* Pt$_6$Si$_5$(001) grown on Ar(111): r2SCAN+rVV10 (remark: this method failed a lab check: work of separation) work of separation W$_{sep}$ 0.180 J m-2
* CaSe (calcium selenide) (space group R3m, #160), on the lattice of SrSe: evGW0@r2SCAN calculated minimum vertical band gap 3.691 eV [experimental value: unstrained CaSe (Fm-3m): smallest direct gap 4.9 eV]